DFT results

As measured, Rb2Cu2TiS4 (P42/mcm) has a volume of 22.95 Å³/atom (153 K, diffraction). According to AM05, tetragonal Rb2Cu2TiS4 (P42/mcm, no. 132) has a V/N of 22.8 A^3/atom.
According to DFT-r2SCAN, La4NiIn (P21/m) has a V/N of 30.6 A^3/atom.